DFT results

crystal & space group & system & method & remark & result & experiment \\
\hline
alpha-lithium iodate & - & on the r2SCAN structure & r2SCAN with independent particles and r2SCAN's gap & - & electronic permittivity 3.99 & electronic permittivity = 3.06 (along c, measured optical dielectric tensor) \\
rock-salt KCl & Fm-3m & - & RPBE & - & electronic permittivity 2.15 & electronic permittivity = 2.22 \\
thorium tritelluride (ThTe$_3$) & P2$_1$/m & - & HSE06 & - & electronic permittivity 9.09; refractive index 3.02; birefringence 0.964; reflectance below the gap 0.252; electronic polarisability 24.9 Å³ per formula unit & - \\
AlKTe$_2$ & I4/mcm & - & B3LYP & - & electronic permittivity 5.04; lowest optical vibration at Γ 51 cm⁻¹; highest vibration at Γ, with the longitudinal shift 340 cm⁻¹ & - \\
CoO$_3$Rb$_2$ & Cmce & - & HSE06 & - & electronic permittivity 3.51; refractive index 1.87; birefringence 0.182; reflectance below the gap 0.092; electronic polarisability 12.4 Å³ per formula unit & - \\
B$_2$CaO$_6$Pd & R$\bar{3}$ & - & HSE06 & - & electronic permittivity 4.45; refractive index 2.11; birefringence 0.421; reflectance below the gap 0.127; electronic polarisability 13.5 Å³ per formula unit & - \\
scheelite-type silver pertechnetate & I4$_1$/a & - & HSE06 & - & electronic permittivity 4.42; refractive index 2.10; birefringence 0.017; reflectance below the gap 0.126; electronic polarisability 10.3 Å³ per formula unit & - \\
RbAuTe & Pmma & - & r2SCAN and r2SCAN+rVV10 & - & electronic permittivity 6.19; ionic permittivity 2.77; refractive index 2.49; birefringence 1.075; reflectance below the gap 0.182; electronic polarisability 16.1 Å³ per formula unit & - \\
CaCu$_2$F$_9$ & P321 & - & HSE06 & - & electronic permittivity 14.1; refractive index 3.75; birefringence 0.479; reflectance below the gap 0.335; electronic polarisability 29.1 Å³ per formula unit & - \\
Ag2HgI4 & I-4 & - & r2SCAN and r2SCAN+rVV10 & - & electronic permittivity 5.24; ionic permittivity 3.58; refractive index 2.29; birefringence 0.007; reflectance below the gap 0.154; electronic polarisability 35.6 Å³ per formula unit & - \\
Sr3WN4 & Pmn21 & - & r2SCAN & - & electronic permittivity 4.61; ionic permittivity 5.48; refractive index 2.15; birefringence 0.022; reflectance below the gap 0.133; electronic polarisability 20.2 Å³ per formula unit & - \\
B$_3$LiN$_6$Sr$_4$ & Im$\bar{3}$m & - & r2SCAN & has imaginary modes & electronic permittivity 3.89; refractive index 1.97; birefringence 0.000; reflectance below the gap 0.107; electronic polarisability 24.2 Å³ per formula unit; highest polar longitudinal frequency 1732 cm-1 & - \\